According to PBEsol+DMFT, the (010) surface of V3B4 [Immm] (6.0 Å film) has an electronic heat capacity coefficient γ of 24.255 mJ/(mol K²).
At the r2SCAN level, Ni4Ga3Si [R3] shows an energy above hull of 36 meV/atom, a cohesive energy of 4.40 eV/atom, a states at Fermi level of 0.24 per eV per atom, an unenhanced Sommerfeld coefficient of 4.56 mJ/(mol K²) and a density of 8.22 g/cm³.
At the r2SCAN level, monoclinic HfO2 [P2_1/c] shows a lowest optical phonon at the zone centre (negative if imaginary) of 116.0 cm⁻¹, a mean linear thermal expansion coefficient at 300 K of 5.450 10⁻⁶/K, a mean Grüneisen parameter at 300 K of 1.217, a heat capacity at constant pressure at 300 K of 56.34 J/(mol K) and an entropy at 298.15 K of 54.18 J/(mol K). As measured, it has a linear thermal expansion coefficient of 6.5 10⁻⁶/K (monoclinic, 273 to 673 K), a heat capacity of 60.3 J/(mol K) (298.15 K, evaluated compilation) and a standard entropy of 59.4 J/(mol K) (monoclinic, 298 K).
According to r2SCAN, Ga12PdSm2 [P4/nbm] has an energy above hull of 0.0 meV/atom, a states at Fermi level of 0.23 per eV per atom, an unenhanced Sommerfeld coefficient of 8.2 mJ/(mol K²) and a density of 7.34 g/cm³.